{"formula": "Ti6Al3C2N", "sg": "Cm", "xc": "OFR2", "density of states within about 0.4 eV of the Fermi level [states/eV per atom]": 0.445}
{"formula": "Pd6GeSb", "sg": "P4/mmm", "xc": "r2SCAN", "unscreened plasma energy of free electrons [eV]": 3.70, "least unscreened plasma energy over polarisations [eV]": 3.53, "lowest plasmon [eV]": 14.38, "plasmonic quality −ε1/ε2 at 633 nm": 0.13, "sunlight absorbed by an opaque piece [%]": 38, "daylight through a 10 nm film [%]": 13}
{"formula": "ZnSnTeO6", "sg": "P321", "xc": "r2SCAN shifted to the HSE06 gap", "refractive index at long wavelengths": 1.94, "electronic permittivity": 3.76, "refractive index at 589 nm": 1.98, "birefringence at long wavelengths": 0.043, "birefringence at 589 nm": 0.042, "Abbe number": 34}
{"formula": "CsDyS4 (cesium dysprosium sulfide)", "sg": "P4/nbm", "case": "substitutional F on the S site, in the growth that favours it most", "xc": "r2SCAN+rVV10 with HSE06 band edges", "formation energy with Fermi level at valence band top (charge -1) [eV]": 1.73}
{"formula": "Co4GaGe3 (cobalt gallium germanide)", "sg": "R3", "case": "no spin", "xc": "r2SCAN", "density [g/cm³]": 9.06, "cohesive energy [eV/atom]": 4.22, "states at Fermi level [per eV per atom]": 1.011}
{"formula": "Cd2SiAs4", "sg": "Pnma", "case": "substitutional S on the As site, site 4c at 0.1 0.25 0.96, in the growth that favours it most", "xc": "r2SCAN with HSE06 band edges", "remark": "further charges may be stable", "formation energy with Fermi level in mid gap [eV]": 0.98}
{"formula": "Ba3Pd2Zn4 intermetallic", "sg": "C2/m", "xc": "PET-OMat-S (machine-learned potential)", "remark": "without LO-TO splitting", "top optical phonon [cm⁻¹]": 149}
{"formula": "CaNi4Ga", "sg": "Cmmm", "xc": "r2SCAN", "absorption of a small sphere in water (400 to 700 nm) [μm²/μm³]": 20, "absorption of a small sphere in water (700 to 1350 nm) [μm²/μm³]": 5.0}
{"formula": "Hf4RhZn intermetallic", "sg": "P4/mmm", "case": "+3% biaxial strain in the (001) plane", "xc": "r2SCAN", "lowest optical phonon at the zone centre (negative if imaginary) [cm⁻¹]": 56.53}
{"formula": "ordered InAs0.8Sb0.2", "sg": "I-4m2", "case": "+2.4% uniaxial strain along [001]", "xc": "r2SCAN", "lowest optical phonon at the zone centre (negative if imaginary) [cm⁻¹]": 37.77}
{"formula": "HfTiC2", "sg": "R-3m", "xc": "r2SCAN", "energy of formation [eV per atom]": -0.99}
{"formula": "triclinic CuWO4", "sg": "P-1", "measured": "bulk modulus 139 GPa (triclinic cuproscheelite, high-pressure powder x-ray diffraction)", "xc": "BEEF-vdW", "bulk modulus [GPa]": 72}
{"formula": "Mg4LaAg intermetallic", "sg": "P4/mmm", "xc": "r2SCAN-L", "remark": "doubtful", "density of states within about 0.2 eV of the Fermi level [states/eV per atom]": 0.555}
{"formula": "KLaO2 (potassium lanthanum oxide)", "sg": "R-3m", "measured": "density 4.72 g/cm³ (α-NaFeO2 type, X-ray density)", "xc": "r2SCAN", "energy above hull [meV/atom]": 0.0, "cohesive energy [eV/atom]": 5.48, "density [g/cm³]": 4.69}
{"formula": "YZr4Ru5 intermetallic", "sg": "P4/mmm", "xc": "r2SCAN", "states at the Fermi level [per eV per atom]": 0.26}
{"formula": "HgSbP", "sg": "P3m1", "xc": "r2SCAN+rVV10", "absorption of a small sphere in water (400 to 700 nm) [μm²/μm³]": 9.3, "absorption of a small sphere in water (700 to 1350 nm) [μm²/μm³]": 5.0}